{"formula": "UB2 (AlB2 type, P6/mmm, 3 atoms per cell)", "source": "lab-measured", "cell volume V [Å³]": 34.15}
{"formula": "I (Cmce, 8 atoms per cell, 293 K, selected crystallographic value)", "source": "lab-measured", "cell volume V [Å³]": 341}
{"formula": "K2Te2As (Pnma, 40 atoms per cell, diffraction)", "source": "lab-measured", "cell volume V [Å³]": 1504}
{"formula": "LaHg2 (AlB2 type, P6/mmm, Z = 1)", "source": "lab-measured", "cell volume V [Å³]": 77.49}
{"formula": "TbAsO4 (Fddd, 48 atoms per cell, diffraction)", "source": "lab-measured", "cell volume V [Å³]": 634.5}
{"formula": "Ba6Ru2Na2V2O17 (12H, P63/mmc, 58 atoms per cell)", "source": "lab-measured", "cell volume V [Å³]": 878.2}
{"formula": "LiIO4 (P21/c, 24 atoms per cell, diffraction)", "source": "lab-measured", "cell volume V [Å³]": 345.5}
{"formula": "Au9In4 (Al4Cu9 type, P-43m, 52 atoms per cell)", "source": "lab-measured", "cell volume V [Å³]": 949.6}
{"formula": "Sr2CoO2Cu2Se2 (I4/mmm, 18 atoms per cell, powder X-ray diffraction)", "source": "lab-measured", "cell volume V [Å³]": 300.9}
{"formula": "Th2In (CuAl2 type, I4/mcm, 12 atoms per cell)", "source": "lab-measured", "cell volume V [Å³]": 370.7}
{"formula": "TiP (TiP type, P63/mmc, 8 atoms per cell)", "source": "lab-measured", "cell volume V [Å³]": 122.7}
{"formula": "Dy3Ga5O12 (cubic garnet, Ia-3d, 160 atoms per cell, 300 K, powder XRD)", "source": "lab-measured", "cell volume V [Å³]": 1866}
{"formula": "La5Ge3 (P63/mcm, Z = 2, polycrystal, powder X-ray diffraction)", "source": "lab-measured", "cell volume V [Å³]": 477.7}
{"formula": "RbDy2Ag3Te5 (Cmcm, Z = 4, 293 K, diffraction)", "source": "lab-measured", "cell volume V [Å³]": 1337}
{"formula": "C4HCl2O2 (P21/c, Z = 4, 296 K, diffraction)", "source": "lab-measured", "cell volume V [Å³]": 525.5}
{"formula": "Mg2SiO4 (ringwoodite (spinel), Fd-3m, Z = 8, synthetic)", "source": "lab-measured", "cell volume V [Å³]": 526.5}
{"formula": "KYSe2O6 (Pnma, 40 atoms per cell, 298 K, diffraction)", "source": "lab-measured", "cell volume V [Å³]": 662.2}
{"formula": "CuInSe2 (tetragonal, I-42d, 16 atoms per cell)", "source": "lab-measured", "cell volume V [Å³]": 388.5}
{"formula": "BaGe2 (I41/amd, Z = 4, diffraction)", "source": "lab-measured", "cell volume V [Å³]": 335.2}
{"formula": "Na10SrSn12 (I-43m, 46 atoms per cell, 293 K, diffraction)", "source": "lab-measured", "cell volume V [Å³]": 1412}
{"formula": "KO (Cmce, 16 atoms per cell, diffraction)", "source": "lab-measured", "cell volume V [Å³]": 305.5}
{"formula": "YbNiAl (hexagonal ZrNiAl type, P-62m, Z = 3, 300 K, powder XRD)", "source": "lab-measured", "cell volume V [Å³]": 158.4}
{"formula": "YC2 (CaC2 type, I4/mmm, 6 atoms per cell)", "source": "lab-measured", "cell volume V [Å³]": 82.74}
{"formula": "FeRh (CsCl, Pm-3m, Z = 1, ferromagnetic phase, above about 350 K)", "source": "lab-measured", "cell volume V [Å³]": 26.92}
{"formula": "Mg2Ge (Fm-3m, 12 atoms per cell, 300 K)", "source": "lab-measured", "cell volume V [Å³]": 261.3}
{"formula": "HfRhSn (P-62c, Z = 6, single crystal, single-crystal X-ray diffraction)", "source": "lab-measured", "cell volume V [Å³]": 331.7}
{"formula": "Ni3Sn2S2 (R-3m, hexagonal axes, Z = 3, powder X-ray diffraction)", "source": "lab-measured", "cell volume V [Å³]": 341.3}
{"formula": "B12Si3 (R-3m, hexagonal axes, 45 atoms per cell)", "source": "lab-measured", "cell volume V [Å³]": 441.9}
{"formula": "Mg2Cu (Fddd, 48 atoms per cell, diffraction)", "source": "lab-measured", "cell volume V [Å³]": 874.6}
{"formula": "LaFePO (P4/nmm, Z = 2, powder)", "source": "lab-measured", "cell volume V [Å³]": 133.2}
{"formula": "Cu2ZnSnSe4 (tetragonal, I-4, 16 atoms per cell)", "source": "lab-measured", "cell volume V [Å³]": 367.2}
{"formula": "Ti2AlO5 (alloy, Cmcm, 32 atoms per cell, powder X-ray diffraction)", "source": "lab-measured", "cell volume V [Å³]": 352.4}